Formula, Space group, System, observed, Functional, Remark, Result
"4H-SiC with aluminum and tin doping concentrations of 10^18.4 and 10^17.2 cm^-3, respectively, grown at 2200 °C, an anion share of 1 and a hydrogen pressure of 10^−1 bar", -, -, -, r2SCAN, "hydrogen from H2 or its compound with the anion, whichever gives it the lower chemical potential", log₁₀ of the hole density in cm⁻³ 17.75; log₁₀(compensating charge density/cm⁻³) 13.88; chemical-potential supersaturation -0.226 eV
BaSe2Tl2, P-3m1, -, -, DFT (r2SCAN), -, r2SCAN-calculated ε_inf 6.94
AlGa2P2Sb, Cm, -, -, DFT (PBEsol), -, calculated energy band gap 0.7 eV
CoF3He, P4/mbm, -, -, hybrid DFT (HSE06), -, calculated energy band gap 4.2 eV
CsF6Sb, R-3, -, -, hybrid DFT (HSE06), -, calculated min. direct gap 7.88 eV; calculated density 3.85 g/cm3
B4LaRe, Cmmm, -, -, DFT (r2SCAN), -, bulk modulus K 204 GPa
Ag2GeK2S4, Fddd, -, -, DFT (PBE), -, calculated density 3.49 g/cm3; signed distance to the hull of all other phases (positive above) -16 meV atom⁻¹; cohesive energy of the solid 3.21 eV/atom
hcp Cd, P6_3/mmc, P = 3 GPa, "Cd (P63/mmc) at ambient pressure: band gap 0 eV (a metal, no gap)", DFT-LDA, -, calculated energy band gap 0.0 eV
Ba4Pt2Sn, I-42d, -, -, hybrid DFT (HSE06), -, calculated energy band gap 0.4 eV
hcp Os, -, P = 6 GPa, "Os (P63/mmc) at ambient pressure: shear modulus 275.2 GPa (single crystal, Hill average of measured single-crystal constants), Young's modulus 675.2 GPa (single crystal, Hill average of measured single-crystal constants), C11 749.5 GPa (single crystal, 300 K), C12 229.9 GPa (single crystal, 300 K)", DFT (PBE), -, electronic density of states near the Fermi level (within about 0.2 eV) 0.603 states/eV per atom; mean Fermi velocity ⟨vF⟩ 7.854 10⁵ m/s; VRH shear modulus G 272.5 GPa; E_Hill 676.8 GPa; elastic modulus C11 786.8 GPa; elastic modulus C12 253.2 GPa
cubic BAs, F-43m, -1.2% biaxial strain in the (111) plane, -, PBE+D2, -, effective mass of electrons 0.30 m_0
Al4NP3, R3m, -, -, DFT (PBEsol), -, lowest optical phonon frequency at Γ (imaginary shown as negative) 78.28 cm-1
In2Sn17, C2, -, -, r2SCAN+rVV10 with independent particles and HSE06's gap, -, IPA optical dielectric constant 18.74; variation of the optical absorption onset with polarisation 0.09 eV; maximum theoretical power conversion efficiency (PCE) of a solar absorber layer 30 nm thick 13.3 %; α at λ = 589 nm 55.70 per μm
Ni2P, Fm-3m, -, -, DFT (PBE), -, net magnetic moment μ 0.0 μB/atom
EuIr4La, F-43m, -, -, DFT (r2SCAN), -, calculated density 15.63 g/cm3; signed distance to the hull of all other phases (positive above) 8 meV atom⁻¹; cohesive energy of the solid 6.44 eV/atom; Fermi-level density of states 1.32 per eV per atom
Al2Mg3O18Si6, Cccm, -, -, DFT (r2SCAN), -, optical dielectric constant 2.34; lowest optical phonon frequency ω_opt(Γ) 75 cm-1; maximum zone-center phonon frequency with LO-TO splitting 1228 cm-1
BiSbSeTe2, -, isolated sheet, -, DFT (PBEsol), doubtful, conduction band minimum below the vacuum level 4.9 eV
BiCdNaSr, F-43m, -, -, DFT (r2SCAN), -, bulk modulus K 27 GPa
SrMnCuAs2, I-4m2, -, -, DFT (r2SCAN), -, bulk modulus K 60 GPa
CuGaO4Si, I2_12_12_1, P = 3 GPa, -, hybrid DFT (HSE06), -, calculated min. direct gap 2.178 eV
hcp Ag, P63/mmc, -, -, DFT (PBEsol), -, ρ0λ within the basal plane 7.936 10⁻¹⁶ Ω m²; ρ0 × λ (∥ c) 8.750 10⁻¹⁶ Ω m²
PdTe4Y5, I4/m, -, -, DFT (r2SCAN), -, heat of formation -1.4 eV/atom
Sb2Te3, R-3m, "isolated sheet, thickness of 3 layers", -, PBE+D3(BJ), -, cleavage energy 0.5 J/m²
UMnAsN, P4/nmm, -, -, r2SCAN+rVV10, -, volume 17 Å³/atom